Computed values

tetragonal BaIr2P2 (I4/mmm, no. 139)
functional: PBEsol + spin-orbit coupling
electron-phonon coupling parameter λep: 0.58
proportion of the total e-ph coupling strength λ carried by the three lowest-lying branches: 34 %
superconducting transition temperature: 2.1 K
superconducting Tc from anisotropic theory: 2.2 K
McMillan superconducting critical temperature: 2.5 K
Tc^AD: 2.5 K
experiment: superconducting temperature 2.1 K (by resistivity and magnetisation, on a polycrystal)